Simulation summary

## Cu2NiSiSe2Te2 (C2)
PBEsol+DMFT results
electronic specific heat coefficient: 25.728 mJ/(mol K²)

## niobium arsenide (NbAs) (P-6m2)
r²SCAN results
Cv (T = 50 K): 7.6 J/(mol K)
Cv (T = 100 K): 25.8 J/(mol K)
Cv (T = 200 K): 41.4 J/(mol K)
Cv (T = 298 K): 45.8 J/(mol K)
Cv (T = 600 K): 48.8 J/(mol K)
Cv (T = 1000 K): 49.4 J/(mol K)
expt.: NbAs (Weyl semimetal phase, I41md): heat capacity 46.08 J/(mol K) (single crystal, 300 K, thermal relaxation calorimetry)

## Pt6In2H (Fm-3m)
r²SCAN results
E_hull: 21 meV per atom
E_coh per atom: 4.94 eV atom⁻¹
density of states at the Fermi level: 0.52 per eV per atom
unrenormalised electronic heat capacity coefficient: 10.98 mJ/(mol K²)
density ρ: 17.59 g/cm^3
SOC-corrected formation energy: -0.328 eV atom⁻¹

## Na2ZrGe2O7 (P-1)
r²SCAN results
Cv (T = 50 K): 40 J/(mol K)
Cv (T = 100 K): 107 J/(mol K)
Cv (T = 200 K): 188 J/(mol K)
Cv (T = 298 K): 229 J/(mol K)
Cv (T = 600 K): 276 J/(mol K)
Cv (T = 1000 K): 290 J/(mol K)

## Mg-Ga-Sn compound MgGaSn2 (Cmmm)
r²SCAN results
E_hull: 172 meV per atom
E_coh per atom: 2.70 eV atom⁻¹
density of states at the Fermi level: 0.41 per eV per atom
unrenormalised electronic heat capacity coefficient: 3.84 mJ/(mol K²)
density ρ: 5.95 g/cm^3
SOC-corrected formation energy: 0.068 eV atom⁻¹

## La-Ag-Zn-Al compound LaAgZn2Al (Imm2)
r²SCAN results
E_hull: 49 meV per atom
E_coh per atom: 3.02 eV atom⁻¹
density of states at the Fermi level: 0.54 per eV per atom
unrenormalised electronic heat capacity coefficient: 6.40 mJ/(mol K²)
density ρ: 6.55 g/cm^3

## calcium hafnium titanium phosphide (Ca2HfTiP4) (P2/m)
r²SCAN results
E_hull: 31 meV per atom
E_coh per atom: 4.94 eV atom⁻¹
density of states at the Fermi level: 0.15 per eV per atom
unrenormalised electronic heat capacity coefficient: 2.80 mJ/(mol K²)
density ρ: 4.43 g/cm^3
SOC-corrected formation energy: -1.345 eV atom⁻¹

## rock-salt YBi (Fm-3m)
r²SCAN+rVV10, harmonic results
upper-to-lower edge frequency ratio of the lowest phonon band gap (r2SCAN, 1 if no gap): 1.11
zero-point energy (ZPE) calculated with r2SCAN: 19.9 meV per atom
phonon entropy at 298 K calculated with r2SCAN: 87.6 J/(mol K)

## chalcopyrite ZnGeAs2
r²SCAN results
V(300 K): 22.70 Å^3/atom
ρ(300 K): 5.26 g/cm^3
static bulk modulus B0: 70 GPa
incompressibility at 0 K: 69 GPa
incompressibility at 300 K: 68 GPa
isobaric heat capacity at 300 K: 93.6 J/(mol K)
expt.: volume 22.40 Å³/atom (diffraction), density 5.32 g/cm³ (chalcopyrite)

## Ni-Zn-Al compound Ni4Zn3Al (I4/mmm)
PBEsol+DMFT results
electronic specific heat coefficient: 7.888 mJ/(mol K²)

## Ag2SO3 (P2_1/c)
r²SCAN results
vibrational entropy at 50 K: 31.2 J/(mol K)
vibrational entropy at 100 K: 72.0 J/(mol K)
vibrational entropy at 200 K: 132.6 J/(mol K)
vibrational entropy at 298 K: 175.8 J/(mol K)
vibrational entropy at 600 K: 264.6 J/(mol K)
vibrational entropy at 1000 K: 337.2 J/(mol K)
expt.: standard entropy 37.8 cal/(mol K) (298 K)

## TiO (P-62m), -2.4% biaxial strain in the (10-10) plane, other dimensions held
PBEsol+DMFT results
electronic specific heat coefficient: 0.504 mJ/(mol K²)

## barium manganese nickel phosphide (BaMnNiP2) (I-4m2)
r²SCAN results
E_hull: 42 meV per atom
E_coh per atom: 4.26 eV atom⁻¹
density of states at the Fermi level: 0.38 per eV per atom
unrenormalised electronic heat capacity coefficient: 4.45 mJ/(mol K²)
density ρ: 5.35 g/cm^3

## hexagonal Li3P (P6_3/mmc)
PBEsol results
S(298.15 K): 80.28 J/(mol K)

## Ni2NbSb (P63/mmc)
r²SCAN results
E_hull: 86 meV per atom
E_coh per atom: 4.82 eV atom⁻¹
density of states at the Fermi level: 0.24 per eV per atom
unrenormalised electronic heat capacity coefficient: 2.24 mJ/(mol K²)
density ρ: 9.25 g/cm^3
SOC-corrected formation energy: -0.249 eV atom⁻¹

## Ti3MnFe2 (P4/mmm), at 2 GPa
PBEsol+DMFT results
electronic specific heat coefficient: 21.402 mJ/(mol K²)

## Mn-Co-Ga compound MnCo2Ga3 (P4/mmm)
r²SCAN results
E_hull: 51 meV per atom
E_coh per atom: 3.71 eV atom⁻¹
density of states at the Fermi level: 0.44 per eV per atom
unrenormalised electronic heat capacity coefficient: 6.30 mJ/(mol K²)
density ρ: 8.52 g/cm^3

## LaInSn2 (P4/mmm)
r²SCAN results
E_hull: 0.0 meV per atom
E_coh per atom: 3.81 eV atom⁻¹
density of states at the Fermi level: 0.46 per eV per atom
unrenormalised electronic heat capacity coefficient: 4.32 mJ/(mol K²)
density ρ: 7.43 g/cm^3
SOC-corrected formation energy: -0.596 eV atom⁻¹

## TaMo (Cmmm)
PBEsol results
lowest zone-centre optic mode frequency (negative when imaginary): 172.8 1/cm
mean coefficient of linear thermal expansion at T = 300 K: 5.605 10⁻⁶/K
heat-capacity-weighted average of the mode Grüneisen parameters at 300 K: 1.688
Cp(300 K): 48.46 J/(mol K)
S(298.15 K): 64.80 J/(mol K)

## W-Co-Zn compound WCo2Zn (P4/mmm)
PBEsol+DMFT results
electronic specific heat coefficient: 8.784 mJ/(mol K²)

## calcium chromium rhodium phosphide (CaCrRhP2) (I-4m2)
r²SCAN results
E_hull: 2 meV per atom
E_coh per atom: 4.49 eV atom⁻¹
density of states at the Fermi level: 0.40 per eV per atom
unrenormalised electronic heat capacity coefficient: 4.75 mJ/(mol K²)
density ρ: 5.37 g/cm^3

## silver gold indium antimonide (AgAu7In2Sb2) (C2/m)
r²SCAN results
E_hull: 79 meV per atom
E_coh per atom: 3.11 eV atom⁻¹
density of states at the Fermi level: 0.34 per eV per atom
unrenormalised electronic heat capacity coefficient: 9.7 mJ/(mol K²)
density ρ: 12.5 g/cm^3
SOC-corrected formation energy: -0.055 eV atom⁻¹

## lanthanum aluminum selenide (La2AlSe) (Cmcm)
r²SCAN+rVV10 results
E_hull: 47 meV per atom
E_coh per atom: 5.05 eV atom⁻¹
density of states at the Fermi level: 0.59 per eV per atom
unrenormalised electronic heat capacity coefficient: 5.60 mJ/(mol K²)
density ρ: 5.45 g/cm^3

## Ni-Pt-Cu compound Ni6Pt12Cu (R-3)
r²SCAN results
E_hull: 44 meV per atom
E_coh per atom: 5.35 eV atom⁻¹
density of states at the Fermi level: 1.04 per eV per atom
unrenormalised electronic heat capacity coefficient: 46.4 mJ/(mol K²)
density ρ: 17.38 g/cm^3
SOC-corrected formation energy: -0.079 eV atom⁻¹